First-principles data

scandium indium yttrium nitride (Sc2In3YN6) [C2/m] / HSE06 / computed smallest direct gap 3.406 eV
α-mercuric sulfide, [1-100], [11-20] shear strain component = +1.5% / HSE06+D3 / computed smallest direct gap 2.603 eV / hole mass (harmonic mean over directions) 1.097 m_e / energy relative to the unstrained cell 0.187 meV/atom / shear stress 0.152 GPa [lab value: unstrained HgS (P3221): band gap 2.0 eV]
rock-salt GaN [Fm-3m], +1% uniaxial strain along [001] / HSE06 / computed smallest direct gap 3.965 eV [lab value: unstrained GaN (2H, P63mc): band gap 3.44 eV (direct)]
Zn3P2O8 [P-1] / GW (G₀W₀@r2SCAN) / computed smallest direct gap 6.317 eV
CdBe7S5Se3 [P3m1], +1.5% biaxial strain in the (0001) plane, other dimensions held / HSE06 / computed smallest direct gap 3.121 eV
PbSiS4 [I-4] / DSH / computed smallest direct gap 2.463 eV
BaAg2SiS2Te2 [C2] / HSE06 / computed smallest direct gap 1.716 eV / hole mass (harmonic mean over directions) 0.453 m_e
copper cadmium aluminum sulfide (CuCdAlS3) [Cm], +1% isotropic strain within the (001) plane / r2SCAN-L / computed smallest direct gap 0.851 eV
Cu2MgGeS2Te2 [Fmm2] / HISS / computed smallest direct gap 1.487 eV
In5PAs4 [I-4], at 3 GPa / HSE12 / computed smallest direct gap 1.092 eV
scheelite-type barium tungstate, [110], [001] shear strain component = +1.2% / HSE06 / computed smallest direct gap 6.464 eV / energy relative to the unstrained cell 0.208 meV/atom / shear stress 0.328 GPa
ScInN2 [C2/m] / HSE06 / computed smallest direct gap 2.598 eV
Mg2ZnHgSSe3 [Pm] / r²SCAN / computed smallest direct gap 1.316 eV
Ag2SnSe2Te(010) surface [Cmc2_1], t_film = 7.5 Å / HISS / computed smallest direct gap 1.872 eV
indium gallium aluminum antimonide (InGaAlSb3) [Cm], uniaxial strain ε = +1.5% along [001] / evGW0@r2SCAN / computed smallest direct gap 1.123 eV
magnesium zinc lead bromide (MgZnPb2Br8) [C2/m], uniaxial strain ε = -4.5% along [010] / B1WC / computed smallest direct gap 3.720 eV